DFT results

crystal & space group & system & functional & calculated Eg [eV] & expt. \\
\hline
CaMg2Ag & Pnma & - & DFT (r2SCAN) & 0.00 & - \\
FePtNi2 & Pmmm & +1.6% biaxial strain in the (001) plane, other dimensions held & DFT-PBEsol & 0.00 & - \\
double perovskite lanthanum zinc titanate & - & - & r2SCANh & 4.34 & band gap 3.9 eV (powder, diffuse reflectance) \\
LaThN2Br & P3m1 & - & hybrid DFT (HSE06) & 2.52 & - \\